Simulation summary

crystal; symmetry; case; measured; method; result
tetragonal TiCs2Br5I; I4mm; (110) in-plane biaxial strain of -0.5%; -; r2SCAN; "lattice constant a 7.812 Å; lattice constant c 10.84 Å; density 4.218 g/cm³; mean distance to the nearest neighbour 2.848 Å; shortest distance from Cs to its first shell of neighbours 3.866 Å; longest distance from Cs to its first shell of neighbours 3.909 Å"
trigonal IrBaGeO6; P312; -; -; r2SCAN; "lattice constant a 5.127 Å; lattice constant c 5.795 Å; density 6.269 g/cm³; mean distance to the nearest neighbour 1.997 Å; shortest distance from Ba to its first shell of neighbours 2.678 Å; longest distance from Ba to its first shell of neighbours 2.678 Å"
8H-SiC; P6_3mc; Pb(Si) center (site 2 of 4), x_Pb = 12.5%; -; HSE06; "lattice constant a 3.146 Å; lattice constant c 20.74 Å; mean distance from the doped site to its 4 nearest neighbours 2.144 Å; change in volume per atom 8.268 %"
trigonal SnZrSSe3; P3m1; pressure: 0.5 GPa; -; HSE06+D3; "lattice constant a 3.755 Å; lattice constant c 12.28 Å; density 5.301 g/cm³; mean distance to the nearest neighbour 2.643 Å; shortest distance from S to its first shell of neighbours 2.562 Å; longest distance from S to its first shell of neighbours 2.562 Å"
tetragonal Ag3Y2La; P4/mmm; -; -; r2SCAN; "lattice constant a 3.661 Å; lattice constant c 11.20 Å; density 7.084 g/cm³; mean distance to the nearest neighbour 3.145 Å; mean distance from Ag to its 13 nearest neighbours 3.357 Å"
trigonal GaHgTeI; P3m1; -; -; HSE06+D3; "lattice constant a 4.149 Å; lattice constant c 9.122 Å; density 6.409 g/cm³; mean distance to the nearest neighbour 2.670 Å; mean spacing of the layers 9.122 Å"
orthorhombic NiYC2; Amm2; -; a = 3.573, b = 4.508, c = 6.035 Å (orthorhombic CeNiC2-type, Amm2 setting, powder XRD, on the paper's own axes); PBE; "lattice constant a 3.612 Å; lattice constant b 4.516 Å; lattice constant c 6.003 Å"
In5BAs6; Pm; -1% biaxial strain in the (001) plane; -; r2SCAN; "lattice constant a 7.174 Å; lattice constant b 4.128 Å; lattice constant c 10.29 Å; density 5.639 g/cm³; mean distance to the nearest neighbour 2.443 Å; shortest distance from In to its first shell of neighbours 2.557 Å"
orthorhombic ZrCuRbSe3; Cmcm; -; a = 3.895 Å (single crystal, 293 K, single-crystal X-ray diffraction, on the paper's own axes); r2SCAN; "lattice constant a 3.914 Å; lattice constant b 15.320 Å; lattice constant c 10.230 Å"
tetragonal NbAlO4; I4_1md; Cd(Al) center, 1 out of 6; -; r2SCAN; "lattice constant a 6.552 Å; lattice constant c 6.012 Å; mean distance from the doped site to its 6 nearest neighbours 2.213 Å; change in volume per atom 4.271 %"
orthorhombic IrSi; -; -; a = 5.546 Å (powder, on the paper's own axes); r2SCAN+D4; "lattice constant a 5.532 Å; lattice constant b 3.229 Å; lattice constant c 6.266 Å"
orthorhombic Mo2TiWTe8; Imm2; uniaxial [010] strain of +1.2%; -; r2SCAN+rVV10; "lattice constant a 3.577 Å; lattice constant b 28.40 Å; lattice constant c 6.235 Å; density 7.574 g/cm³; mean distance to the nearest neighbour 2.733 Å; shortest distance from Mo to its first shell of neighbours 2.730 Å"
tetragonal GaCo2Y3; P4/mmm; (001) in-plane biaxial strain of -0.75%; -; r2SCAN; "lattice constant a 3.425 Å; lattice constant c 10.55 Å; density 6.097 g/cm³; mean distance to the nearest neighbour 2.951 Å; shortest distance from Y to its first shell of neighbours 2.908 Å; longest distance from Y to its first shell of neighbours 3.425 Å"
trigonal Pt3Ti2ZrSi3; P3m1; -; -; r2SCAN; "lattice constant a 4.201 Å; lattice constant c 10.34 Å; density 8.998 g/cm³; mean distance to the nearest neighbour 2.536 Å; shortest distance from Zr to its first shell of neighbours 2.615 Å; longest distance from Zr to its first shell of neighbours 2.669 Å"
triclinic Hg2Ag3CuSi2S8; P1; pressure: 1 GPa; -; HSE06; "lattice constant a 6.511 Å; lattice constant b 6.861 Å; lattice constant c 7.667 Å; density 5.338 g/cm³; mean distance to the nearest neighbour 2.262 Å; shortest distance from Si to its first shell of neighbours 2.109 Å"
orthorhombic Al3PtY4; Pmm2; Ga(Pt) center, 1 out of 4; -; r2SCAN; "lattice constant a 3.921 Å; lattice constant b 4.379 Å; lattice constant c 11.33 Å; mean distance from the doped site to its 9 nearest neighbours 3.033 Å; change in volume per atom 0.603 %"
monoclinic C3H9ClPb; P2_1/m; pressure: 4 GPa; -; HSE06+D3; "lattice constant a 5.811 Å; lattice constant b 7.414 Å; lattice constant c 6.060 Å; density 3.666 g/cm³; mean distance to the nearest neighbour 1.265 Å"
orthorhombic PbB4O7; Pmn2_1; -; a = 10.86, b = 4.463, c = 4.251 Å (293 K, diffraction, on the paper's own axes); r2SCAN0; "lattice constant a 10.800 Å; lattice constant b 4.434 Å; lattice constant c 4.222 Å"
tetragonal Sc4CNO2; I4/mmm; -; -; r2SCAN; "lattice constant a 4.522 Å; lattice constant c 8.971 Å; density 4.307 g/cm³; mean distance to the nearest neighbour 2.243 Å"
NaAsSe2; R-3m; -; -; PBEsol; "lattice constant a 3.880 Å; lattice constant c 20.83 Å; density 4.694 g/cm³; mean distance to the nearest neighbour 2.768 Å"
tetragonal Ir3Ti5; P4/mmm; -; -; r2SCAN; "lattice constant a 3.073 Å; lattice constant c 12.83 Å"
monoclinic ZrO2; P21/c; -; a = 5.148, b = 5.203, c = 5.316 Å (on the paper's own axes), density = 5.82 g/cm³ (baddeleyite, measured specific gravity, natural mineral); r2SCAN; "lattice constant a 5.156 Å; lattice constant b 5.229 Å; lattice constant c 5.332 Å; density 5.770 g/cm³; mean distance to the nearest neighbour 2.089 Å; β of the conventional cell 99.38 °"
cubic InAuZr; F-43m; -; -; r2SCAN; "lattice constant a 6.468 Å; density 9.895 g/cm³; mean distance to the nearest neighbour 2.801 Å"
orthorhombic ZnBaOS; Cmcm; -; a = 3.962, b = 12.854, c = 6.117 Å (240 K, diffraction, on the paper's own axes); AM05; "lattice constant a 3.920 Å; lattice constant b 12.834 Å; lattice constant c 6.075 Å"
orthorhombic CuPdV3; Fmm2; -; -; r2SCAN; "lattice constant a 4.269 Å; lattice constant b 4.270 Å; lattice constant c 14.46 Å; density 8.134 g/cm³; mean distance to the nearest neighbour 2.562 Å; mean distance from Cu to its 14 nearest neighbours 2.752 Å"
TiMoPtAl5; Pmm2; -; -; r2SCAN; "lattice constant a 3.668 Å; lattice constant b 3.854 Å; lattice constant c 8.550 Å; density 6.510 g/cm³; mean distance to the nearest neighbour 2.665 Å"
orthorhombic TaNaO3; Cmcm; -; TaNaO3 (perovskite type, Pnma): density = 7.119 g/cm³ (X-ray cell volume); PBEsol; "lattice constant a 7.738 Å; lattice constant b 7.818 Å; lattice constant c 7.828 Å; density 7.067 g/cm³; mean distance to the nearest neighbour 2.078 Å"
c-BN; -; (111) in-plane biaxial strain of -2%; "unstrained BN (cubic (β), F-43m): density = 3480 kg/m³; unstrained BN (cubic, F-43m): a = 3.62 Å"; PBEsol; "lattice constant a 3.564 Å; density 3.643 g/cm³; mean distance to the nearest neighbour 1.536 Å; shortest distance from N to its first shell of neighbours 1.536 Å; longest distance from N to its first shell of neighbours 1.564 Å; strain normal to the (111) plane 0.333 %"
monoclinic Al3GaSb4; Pm; Si(Ga) center, 1 out of 4; -; r2SCAN; "lattice constant a 7.162 Å; lattice constant b 4.347 Å; lattice constant c 7.536 Å; mean distance from the doped site to its 4 nearest neighbours 2.649 Å; change in volume per atom 0.041 %"
orthorhombic WZr3N6; Cmc2_1; -; -; r2SCAN; "lattice constant a 8.597 Å; lattice constant b 10.94 Å; lattice constant c 5.326 Å; density 7.182 g/cm³; mean distance to the nearest neighbour 1.987 Å"
Mo4Ru6CoNi; Cm; -1.5% uniaxial strain along [001]; -; r2SCAN; "lattice constant a 26.17 Å; lattice constant b 2.743 Å; lattice constant c 4.640 Å; density 11.22 g/cm³; mean distance to the nearest neighbour 2.611 Å; shortest distance from Ru to its first shell of neighbours 2.531 Å"
orthorhombic ZnCs2Ge3Te8; P2_12_12_1; -; a = 8.134, b = 13.114, c = 18.826 Å (293 K, diffraction, on the paper's own axes); AM05; "lattice constant a 8.201 Å; lattice constant b 13.966 Å; lattice constant c 18.726 Å"